r2SCAN meta-GGA predicts that orthorhombic Sr3Pt4As4 [Immm, orthorhombic] has a volume of 21.8 Å³ per atom.
Experimentally, unstrained MoS2 (R3m) has a volume of 17.68 Å³/atom (diffraction). rev-vdW-DF2 predicts that 3R-MoS2 [R3m] (-1.6% biaxial strain in the (0001) plane) has a volume of 17.5 Å³ per atom.
r²SCAN+rVV10 predicts that orthorhombic CaB2Se6 [Cmce, orthorhombic] has a volume of 23.4 Å³ per atom.
r2SCAN meta-GGA gives monoclinic Ga3AlN3As [Cm, monoclinic] a volume of 13.5 Å³ per atom.
r²SCAN+rVV10 gives Tl2PbTcCl8 [P-1] a volume of 27.9 Å³ per atom.
HSE06+D3(BJ) predicts that monoclinic TiTe2S [P21/m, monoclinic] has a volume of 21.4 Å³ per atom.
Measurements on Ti2Sn (P63/mmc) find a volume of 17.81 Å³/atom (diffraction). HSE06 hybrid DFT predicts that tetragonal Ti2Sn [I4/mmm, tetragonal] has a volume of 18.0 Å³ per atom.
HSE06 hybrid DFT predicts that hexagonal Tl3AsO4 [P63, hexagonal] has a volume of 23.8 Å³ per atom.
Experiment gives C4H12AlLi (P21/c) a volume of 9.75 Å³/atom (100 K, diffraction). r²SCAN+rVV10 predicts that C4H12AlLi [P21/c] has a volume of 9.1 Å³ per atom.
r2SCAN meta-GGA predicts that monoclinic CsH3Se2O8 [P21/c, monoclinic] has a volume of 15.2 Å³ per atom.
r2SCAN meta-GGA gives cubic Ti3CdN [Pm-3m, cubic] a volume of 14.5 Å³ per atom.
HSE06 hybrid DFT gives orthorhombic TaNbV2Al2 [Imm2, orthorhombic] a volume of 15.4 Å³ per atom.
HSE12s+SOC predicts that tetragonal Y3Ru2Pb [P4/mmm, tetragonal] has a volume of 22.2 Å³ per atom.
SG4 predicts that PbSn3Te3Se [Amm2] has a volume of 30.0 Å³ per atom.
r²SCAN+rVV10 predicts that monoclinic KUSe4 [C2/m, monoclinic] has a volume of 28.6 Å³ per atom.
SevenNet-0 (machine-learned potential) predicts that RbZn2BO3Cl2 [R32] (at 6 GPa) has a volume of 18.3 Å³ per atom.
DFT (PBEsol) gives AgHg2InSe4 [C2] a volume of 28.2 Å³ per atom.
PET-OMAD-S (machine-learned potential) predicts that rhombohedral SiGe4 [R-3m, rhombohedral] has a volume of 22.2 Å³ per atom.
r²SCAN+U gives triclinic La10Mg5Ga2Ge3O29 [P1, triclinic] a volume of 12.1 Å³ per atom.
r²SCAN+rVV10 gives orthorhombic Y4AgTe [Pnma, orthorhombic] a volume of 27.4 Å³ per atom.
r2SCAN meta-GGA predicts that tetragonal TiV3Ru8Ni4 [I4/mmm, tetragonal] has a volume of 12.7 Å³ per atom.
PET-OMat-S (machine-learned potential) gives orthorhombic TaCo5 [Cmmm, orthorhombic] a volume of 11.7 Å³ per atom.
r2SCAN meta-GGA gives orthorhombic CeHf2N4 [Cmcm, orthorhombic] a volume of 12.9 Å³ per atom.
r2SCAN meta-GGA predicts that orthorhombic LaCo5Zn7 [Imm2, orthorhombic] has a volume of 14.3 Å³ per atom.
r2SCAN meta-GGA gives orthorhombic SrLaAg3 [Cmcm, orthorhombic] a volume of 27.7 Å³ per atom.
r2SCAN meta-GGA predicts that trigonal La2PH3 [P-3m1, trigonal] has a volume of 16.4 Å³ per atom.
Measurements on CaNi2Si (P63/mmc) find a volume of 17.16 Å³/atom (diffraction). r2SCAN meta-GGA predicts that rhombohedral CaNi2Si [R-3m, rhombohedral] has a volume of 16.8 Å³ per atom.
r2SCAN meta-GGA predicts that monoclinic MgZnC3 [P2/m, monoclinic] (1/1 SL) has a volume of 12.2 Å³ per atom.
r2SCAN meta-GGA predicts that rhombohedral Ba2Mn2PuN6 [R-3m, rhombohedral] has a volume of 16.0 Å³ per atom.
r2SCAN meta-GGA predicts that TbCu2Al [Fm-3m] has a volume of 16.5 Å³ per atom.
r2SCAN meta-GGA gives tetragonal Sr2IrPt3Si4 [P-4m2, tetragonal] a volume of 18.0 Å³ per atom.
HSE06 hybrid DFT predicts that InGa3O6 [Cm] has a volume of 11.4 Å³ per atom.